First-principles data

Ge3TeSe2 (P3m1, #156) by r2SCAN+rVV10 -> lattice thermal conductivity along a at 300 K by the Boltzmann equation in r2SCAN 2.55 W/(m K), lattice thermal conductivity along b at 300 K by the Boltzmann equation in r2SCAN 2.55 W/(m K), lattice thermal conductivity along c at 300 K by the Boltzmann equation in r2SCAN 1.23 W/(m K), free path beyond which half of the heat is carried at 300 K by the Boltzmann equation in r2SCAN 7.8 nm, mean lattice thermal conductivity with one isotope of each element at 300 K by the Boltzmann equation in r2SCAN 2.14 W/(m K), share of the heat-carrying phonons' scattering that is by four-phonon collisions at 300 K by the Boltzmann equation in r2SCAN 10.3 %
Cd4MnTe5 (I-4, #82) by r2SCAN (remark: without scattering by spins) -> lattice thermal conductivity along a at 300 K by the Boltzmann equation in r2SCAN 5.04 W/(m K), lattice thermal conductivity along b at 300 K by the Boltzmann equation in r2SCAN 5.04 W/(m K), lattice thermal conductivity along c at 300 K by the Boltzmann equation in r2SCAN 4.73 W/(m K), mean lattice thermal conductivity with one isotope of each element at 300 K by the Boltzmann equation in r2SCAN 4.99 W/(m K), lattice thermal conductivity in its best direction at 300 K by the Boltzmann equation in r2SCAN 5.04 W/(m K)
DySCl (P21/c, #14) by r2SCAN+rVV10 -> lattice thermal conductivity along a at 300 K by the Boltzmann equation in r2SCAN 2.15 W/(m K), lattice thermal conductivity along b at 300 K by the Boltzmann equation in r2SCAN 3.18 W/(m K), lattice thermal conductivity along c at 300 K by the Boltzmann equation in r2SCAN 3.22 W/(m K), free path beyond which half of the heat is carried at 300 K by the Boltzmann equation in r2SCAN 18.9 nm, mean lattice thermal conductivity with one isotope of each element at 300 K by the Boltzmann equation in r2SCAN 2.92 W/(m K), share of the heat-carrying phonons' scattering that is by four-phonon collisions at 300 K by the Boltzmann equation in r2SCAN 10.0 %
rock-salt barium sulfide by r2SCAN -> lattice thermal conductivity along a at 300 K by the Boltzmann equation in r2SCAN 7.59 W/(m K), lattice thermal conductivity along b at 300 K by the Boltzmann equation in r2SCAN 7.59 W/(m K), lattice thermal conductivity along c at 300 K by the Boltzmann equation in r2SCAN 7.59 W/(m K), free path beyond which half of the heat is carried at 300 K by the Boltzmann equation in r2SCAN 177.1 nm, mean lattice thermal conductivity with one isotope of each element at 300 K by the Boltzmann equation in r2SCAN 7.62 W/(m K), share of the heat-carrying phonons' scattering that is by four-phonon collisions at 300 K by the Boltzmann equation in r2SCAN 13.1 %
Mg2GeSiP4 (I-4, #82) by r2SCAN -> lattice thermal conductivity along a at 300 K by the Boltzmann equation in r2SCAN 21.47 W/(m K), lattice thermal conductivity along b at 300 K by the Boltzmann equation in r2SCAN 21.47 W/(m K), lattice thermal conductivity along c at 300 K by the Boltzmann equation in r2SCAN 22.00 W/(m K), free path beyond which half of the heat is carried at 300 K by the Boltzmann equation in r2SCAN 178.4 nm, mean lattice thermal conductivity with one isotope of each element at 300 K by the Boltzmann equation in r2SCAN 22.55 W/(m K), share of the heat-carrying phonons' scattering that is by four-phonon collisions at 300 K by the Boltzmann equation in r2SCAN 6.1 %
Tl3PbZrTe4I (P21/c) by r2SCAN+rVV10 -> lattice thermal conductivity along a at 300 K by the Boltzmann equation in r2SCAN 0.50 W/(m K), lattice thermal conductivity along b at 300 K by the Boltzmann equation in r2SCAN 0.48 W/(m K), lattice thermal conductivity along c at 300 K by the Boltzmann equation in r2SCAN 0.55 W/(m K), free path beyond which half of the heat is carried at 300 K by the Boltzmann equation in r2SCAN 19.1 nm, mean lattice thermal conductivity with one isotope of each element at 300 K by the Boltzmann equation in r2SCAN 0.51 W/(m K), share of the heat-carrying phonons' scattering that is by four-phonon collisions at 300 K by the Boltzmann equation in r2SCAN 11.7 %
gadolinium scandate (Pnma, #62) by r2SCAN (remark: without scattering by spins) -> lattice thermal conductivity along a at 300 K by the Boltzmann equation in r2SCAN 4.13 W/(m K), lattice thermal conductivity along b at 300 K by the Boltzmann equation in r2SCAN 3.78 W/(m K), lattice thermal conductivity along c at 300 K by the Boltzmann equation in r2SCAN 4.42 W/(m K), mean lattice thermal conductivity with one isotope of each element at 300 K by the Boltzmann equation in r2SCAN 4.14 W/(m K), lattice thermal conductivity in its best direction at 300 K by the Boltzmann equation in r2SCAN 4.42 W/(m K); vs experiment: thermal conductivity 3.5 W/(m K) (350 K, 3-omega)
Zr3SnO8 (P-43m) by r2SCAN -> lattice thermal conductivity along a at 300 K by the Boltzmann equation in r2SCAN 4.09 W/(m K), lattice thermal conductivity along b at 300 K by the Boltzmann equation in r2SCAN 4.09 W/(m K), lattice thermal conductivity along c at 300 K by the Boltzmann equation in r2SCAN 4.09 W/(m K), free path beyond which half of the heat is carried at 300 K by the Boltzmann equation in r2SCAN 5.1 nm, mean lattice thermal conductivity with one isotope of each element at 300 K by the Boltzmann equation in r2SCAN 4.11 W/(m K), share of the heat-carrying phonons' scattering that is by four-phonon collisions at 300 K by the Boltzmann equation in r2SCAN 12.9 %
Sc2SiSe (Cmcm, #63) by r2SCAN+rVV10 (remark: without scattering by electrons; metallic, and in good metals electrons carry most of the heat; the lattice part leaves out scattering by electrons, so may be too high) -> lattice thermal conductivity along a at 300 K by the Boltzmann equation in r2SCAN 19.85 W/(m K), lattice thermal conductivity along b at 300 K by the Boltzmann equation in r2SCAN 6.51 W/(m K), lattice thermal conductivity along c at 300 K by the Boltzmann equation in r2SCAN 20.87 W/(m K), mean lattice thermal conductivity with one isotope of each element at 300 K by the Boltzmann equation in r2SCAN 16.51 W/(m K), lattice thermal conductivity in its best direction at 300 K by the Boltzmann equation in r2SCAN 20.87 W/(m K)
Mg4ZnSe5 (R3m) by r2SCAN -> lattice thermal conductivity along a at 300 K by the Boltzmann equation in r2SCAN 15.53 W/(m K), lattice thermal conductivity along b at 300 K by the Boltzmann equation in r2SCAN 15.53 W/(m K), lattice thermal conductivity along c at 300 K by the Boltzmann equation in r2SCAN 11.01 W/(m K), free path beyond which half of the heat is carried at 300 K by the Boltzmann equation in r2SCAN 72.2 nm, mean lattice thermal conductivity with one isotope of each element at 300 K by the Boltzmann equation in r2SCAN 15.02 W/(m K), share of the heat-carrying phonons' scattering that is by four-phonon collisions in r2SCAN at 300 K 14.7 %
PbTi2O5 (Pmmn, #59) by r2SCAN -> lattice thermal conductivity along a at 300 K by the Boltzmann equation in r2SCAN 4.02 W/(m K), lattice thermal conductivity along b at 300 K by the Boltzmann equation in r2SCAN 3.02 W/(m K), lattice thermal conductivity along c at 300 K by the Boltzmann equation in r2SCAN 1.37 W/(m K), free path beyond which half of the heat is carried at 300 K by the Boltzmann equation in r2SCAN 3.0 nm, mean lattice thermal conductivity with one isotope of each element at 300 K by the Boltzmann equation in r2SCAN 2.82 W/(m K), share of the heat-carrying phonons' scattering that is by four-phonon collisions at 300 K by the Boltzmann equation in r2SCAN 16.4 %
SiTeSe (P21/c, #14) by r2SCAN+D4 -> lattice thermal conductivity along a at 300 K by the Boltzmann equation in r2SCAN 0.67 W/(m K), lattice thermal conductivity along b at 300 K by the Boltzmann equation in r2SCAN 1.36 W/(m K), lattice thermal conductivity along c at 300 K by the Boltzmann equation in r2SCAN 2.20 W/(m K), share of the heat-carrying phonons' scattering that is by four-phonon collisions at 300 K by the Boltzmann equation in r2SCAN 14.5 %, free path beyond which half of the heat is carried at 300 K by the Boltzmann equation in r2SCAN 16.3 nm, mean lattice thermal conductivity with one isotope of each element at 300 K by the Boltzmann equation in r2SCAN 1.40 W/(m K)